Computed values

Task: estimate the DFT (r2SCAN) result for Cu₃Ce₃Sb₄ (space group No. 220) (at 300 K).
Answer: phonon frequency at which cumulative κ_lat reaches 50% of the total 48 cm^-1 and phonon frequency at which cumulative κ_lat reaches 90% of the total 114 cm^-1

Q: What does DFT-PBEsol give for CsH2PO4 (space group P21/m)?
A: The bulk modulus B is 24 GPa.

Task: estimate the DFT (r2SCAN) result for NiInGa2 (space group Cmcm).
Answer: spectral width of the indefinite-permittivity range 0.00 eV and mean interband ε″ (800–2500 nm) 51

Task: estimate the DFT (r2SCAN) result for CuK₃O (space group No. 221).
Answer: density 2.24 g/cc, energy relative to competing phases 255 meV atom⁻¹ and cohesive energy 2.32 eV atom⁻¹

Task: estimate the PET-MAD-S 1.6 (machine-learned potential) result for ordered W₀.₅Mo₀.₅N (space group No. 156) (remark: without LO-TO splitting).
Answer: top zone-centre optical mode 728 cm^-1

Task: estimate the vdW-DF2 result for Pb2RuBiO6 (space group P21/c) (remark: not the ground state; doubtful: it includes the strain energy of another functional's geometry).
Answer: formation enthalpy -1.29 eV atom⁻¹

Q: What does DFT (r2SCAN) give for Ti₅Te (space group No. 65)?
A: The calculated band gap with SOC is 0.00 eV.

Q: What does r2SCAN+rVV10 give for orthorhombic CuGeO₃?
A: The DOS effective mass md* of the conduction band is 9.9 m_e, the NC (300 K) is 7.8e+20 cm⁻³, the energy of the next same-spin conduction band above the lowest conduction band is 0.00 eV, the mh is 3.6 m_e, the effective hole mass for density of states calculations is 5.4 m_e and the valence band effective density of states Nv at 300 K is 3.1e+20 cm⁻³.

Q: What does r2SCAN+rVV10 give for ZnYPS (space group No. 166)?
A: The CBM effective mass is 0.38 m_e.

Q: What does DFT (r2SCAN) give for La₃Ge₃Si₂ (space group No. 63)?
A: The wavelength at the reflectance minimum is 440 nm and the reflectance at the local minimum of the reflection spectrum is 44 %.

Q: What does r2SCAN+rVV10 give for iridium-193 Mössbauer spectra of IrGaS₃ (space group No. 11)?
A: The δIS (Ir, rel. to Ir metal) is -0.80 mm/s.

Q: What does rVV10 give for a freestanding sheet of Sc₂Sb₂Se₃Te₃ (space group No. 8) (1 layer)?
A: The cleaving energy is 0.44 J/m^2.

Task: estimate the DFT (r2SCAN) result for a (111)-oriented surface of C15 Ni₂Hf (outermost layer Hf, subsurface Ni).
Answer: electron work function 4.20 eV

Task: estimate the SevenNet-l3i5 (machine-learned potential) result for HfZr2C3 (space group P3m1) (+0.8% biaxial strain in the (0001) plane).
Answer: lowest optical phonon frequency at Γ (imaginary shown as negative) 77.18 cm^-1

Q: What does r2SCAN+rVV10 give for Ba₄OSe₃ (space group No. 25)?
A: The hull distance is 119 meV atom⁻¹, the cohesive energy is 4.87 eV atom⁻¹ and the density is 5.06 g/cc.

Task: estimate the r2SCAN with HSE06 band edges result for Sn on the Ag site in AgSnO₅As (space group No. 15) (in equilibrium with the phases into which the crystal would decompose) (remark: further charges may be stable).
Answer: defect formation energy with EF halfway between the VBM and CBM 1.89 eV

Q: What does DFT (r2SCAN) give for HfSb2 (space group Pnnm)?
A: The ε2^inter(3 eV) is 20 and the ε2^inter(5 eV) is 12.

Task: estimate the DFT (r2SCAN) result for W₂As₃ (space group No. 12).
Answer: lattice parameter a 13.35 Å, cell length b 3.321 Å and c-axis lattice parameter 9.610 Å
In experiments on W2As3 (C2/m), a = 13.322, b = 3.277, c = 9.593 Å (295 K, powder XRD, on the paper's own axes).

Task: estimate the DFT-PBEsol result for ZnAgAsSe₄ (space group No. 82).
Answer: mh* (harmonic average over directions) 0.170 m_e, Voigt–Reuss–Hill shear modulus 20.44 GPa, isotropic Young's modulus in the Voigt–Reuss–Hill (VRH) scheme 52.31 GPa, C11 55.40 GPa and C12 33.51 GPa

Task: estimate the DFT (r2SCAN) result for Pt₉Sc₂Sr (space group No. 166).
Answer: R at λ = 450 nm 58 %, R at λ = 550 nm 63 %, R at λ = 633 nm 67 % and R at λ = 650 nm 67 %

Task: estimate the DFT (r2SCAN) result for ZrLiSbS₄ (space group No. 74).
Answer: electric field gradient Vzz at Li -0.023 ×10²¹ V/m², EFG asymmetry parameter η at the Li site 0.33, Li NQCC (absolute value) 0.022 MHz, position of the highest-frequency peak in the lithium NQR spectrum 0.011 MHz, electric field gradient Vzz at Zr -3.62 ×10²¹ V/m² and EFG asymmetry parameter η at the Zr site 0.02

Q: What does r2SCAN+rVV10 with HSE06 band edges give for a substitutional F impurity at the Te site in ZnCd₂MgTe₄ (space group No. 82) (in the growth that favours it most)?
A: The defect formation energy with EF halfway between the VBM and CBM is 2.25 eV.

Task: estimate the HSE06+SOC result for CdS0.6875Se0.0625Te0.25/GaSb on GaSb(110) (remark: this method failed a lab check: barrier for electrons).
Answer: band offset CBM(second layer) − CBM(first layer) 0.583 eV

Task: estimate the r2SCAN shifted to the HSE06 gap result for ZnCaRb₂F₆ (space group No. 225).
Answer: E_onset (direct absorption, α = 10/μm) 9.66 eV, α_dir(589 nm) 0.00 per μm and ideal solar cell efficiency η (thickness L = 0.5 μm, direct absorption) 0.0 %

Task: estimate the a learned potential result for amorphous Si₀.₆₅Mg₀.₃₅O₁.₆₅.
Answer: density 2.453 g/cc, atomic number density ρ0 73.641 atoms/nm³ and mean coordination number (CN) of cations 4.219

Task: estimate the r2SCAN and r2SCAN+rVV10 result for LiOH (space group No. 129).
Answer: static dielectric constant ε0 6.2

Q: What does DFT (r2SCAN) give for CuNiZrHf (space group No. 38)?
A: The σ_abs/V for a small spherical nanoparticle in water at λ = 400–700 nm is 16 μm²/μm³ and the σ_abs/V for a small spherical nanoparticle in water at λ = 700–1350 nm is 4.9 μm²/μm³.

Q: What does HSE06+BSE give for C₁₀H₁₄O₄Pt (space group No. 2) (at 2 GPa)?
A: The lowest dipole-allowed exciton energy is 2.909 eV.

Q: What does DFT (r2SCAN) give for N 1s in PdN₂O₆ (space group No. 14) (reference: TiN, in space group 225)?
A: The core-electron binding energy (CEBE) measured from the VB top is 404.82 eV and the initial-state component of the XPS chemical shift is 5.76 eV.

Q: What does r2SCAN+rVV10 give for Rb2SnAs2 (space group Ibam)?
A: The hull distance is 0.0 meV atom⁻¹, the cohesive energy is 2.80 eV atom⁻¹, the density is 4.07 g/cc and the DFT+SOC formation energy is -0.545 eV atom⁻¹.

Task: estimate the r2SCAN+SOC result for Cu₃YMg₃ (space group No. 176).
Answer: DOS within ~0.4 eV of EF 0.435 states/eV per atom

Task: estimate the r2SCAN+rVV10 and r2SCAN result for Al₂K₃As₃ (space group No. 11).
Answer: band center of the strongest IR absorption 301 cm^-1, intensity of the strongest infrared line 546 km/mol, summed IR intensity ΣI_IR 1886 km/mol and highest polar longitudinal optical phonon frequency 409 cm^-1